* InAlPSb (space group R3m), +2.4% strain along [1-100], no Poisson relaxation: MACE-MPA-0 (machine-learned potential) lowest zone-center optical phonon frequency (negative if imaginary) 32.81 cm-1
* LaSc2Ru (space group P4/mmm): r2SCAN Im ε_inter at ħω = 3 eV 12, Im ε_inter at ħω = 5 eV 6.8
* GaAl2PAs2 (space group P3m1): PBEsol+D3(BJ) volume per atom 22 Å³ per atom
* PrMn2GeSi (space group I4mm): SevenNet-0 (machine-learned potential) lowest zone-center optical phonon frequency (negative if imaginary) 115.0 cm-1
* K4CeY3Se8 (space group R-3m): r2SCAN+rVV10 shortest Y–Se distance 2.89 Å, shortest Ce–Se distance 2.96 Å, shortest K–Se distance 3.23 Å
* Li2BeSiO4 (space group C2221), at 600 K: r2SCAN lattice thermal conductivity along the a axis 6.2 W m-1 K-1, lattice contribution to the b-axis thermal conductivity 6.7 W m-1 K-1, lattice thermal conductivity along the c axis 8.6 W m-1 K-1
* Ti5Te4 (space group I4/m): LDA density of states within about 0.4 eV of the Fermi energy 0.926 states/eV per atom
* Ca2CuWO6 (space group P21/c): r2SCAN+U magnitude of m_s(Cu) with SOC 0.73 Bohr magnetons
* Ni3AuAl2 (space group P4/mmm): r2SCAN ħω_p 5.71 eV, rms band velocity at the Fermi level 5.69 ×10⁵ m/s, ρλ 8.93 ×10⁻¹⁶ Ω m², minimum plasma energy ħω_p 5.33 eV, largest principal plasma frequency 5.89 eV, resistivity × MFP along the best axis 8.40 ×10⁻¹⁶ Ω m²
* MnC2O4·3H2O (space group Pcca): HSE06 magnitude of the largest Mn magnetic moment within atomic spheres 4.27 Bohr magnetons
* Ti4PdAg (space group P4/mmm): r2SCAN Pd-site V_zz -3.93 ×10²¹ V/m², Pd-site field-gradient asymmetry parameter 0.00, absolute value of the nuclear quadrupole coupling constant of palladium 62.7 MHz, highest NQR transition frequency for Pd 18.8 MHz, Ag-site V_zz -5.03 ×10²¹ V/m², Ag-site field-gradient asymmetry parameter 0.00
* Sm2CoScO6 (space group P21/c), Sc on Co's site, in the growth that favours it most: r2SCAN with HSE06 band edges formation energy in the 0 charge state with the Fermi level at the valence band maximum 0.42 eV
* Ca3BiO6 (space group R-3): r2SCAN magnitude of m_s(O) with SOC 0.16 Bohr magnetons, total spin moment (SOC included) 1.00 μB per formula unit
* Ra2PbF6 (space group Immm): r2SCAN calculated band gap 5.3 eV
* Ga2TeSe4 (space group I4/m), Sb substituting for Se (Sb_{Se}), growth conditions giving the lowest defect formation energy: r2SCAN+rVV10 with HSE06 band edges formation energy in the +1 charge state with the Fermi level at the valence band maximum 2.02 eV, formation energy in the 0 charge state with the Fermi level at the valence band maximum 2.28 eV, formation energy in the -1 charge state with the Fermi level at the valence band maximum 2.82 eV
* Lu2SeS2 (space group Immm): r2SCAN+rVV10 m*_h,a 0.47 m_0, hole effective mass along the c axis 0.47 m_0, hole effective mass along [010] 1.4 m_0
* SrSnS2 (space group P4/mmm): PBEsol c44 16.10 GPa, Poisson's ratio (Voigt–Reuss–Hill average) 0.280, polycrystalline longitudinal sound velocity 4.674 km/s, shear sound speed (polycrystalline) 2.583 km/s, θ_D from the mean sound velocity 292.2 K
* CuBeAsO4 (space group I-4): r2SCAN density of states effective mass for electrons 0.44 m_0, conduction band effective density of states N_c at 300 K 7.4e+18 per cm³, splitting between the lowest and second-lowest conduction bands 3.42 eV, effective hole mass 7.8 m_0, valence band DOS mass 17 m_0, VB effective density of states at 300 K 1.7e+21 per cm³
* La3Ir2Pt2Ge4 (space group Immm): r2SCAN mean imaginary part of the interband dielectric function from 800 to 2500 nm 26
* Li2InGaO4 (space group P2/m): r2SCAN average electron effective mass 0.39 m_0
* Y2Mn5Co12 (space group R3m): r2SCAN net magnetization 1.9 μB/atom
* α-Na2IrO3: vdW-DF-cx cell parameter a 5.489 Å, cell parameter along the b axis 9.479 Å, cell length c 5.584 Å, β angle 109.47 °; vs experiment: a = 5.43, b = 9.4, c = 5.61 Å (single crystal, single-crystal XRD, on the paper's own axes)
* Ta4Ru2N (space group Fd-3m): r2SCAN calculated band gap with SOC 0.00 eV
* Sc3GaO6 (10-11) surface (space group R-3), a half layer of Sc termination above O and O, from the bulk band edges: HSE06 surface ionization potential 6.7 eV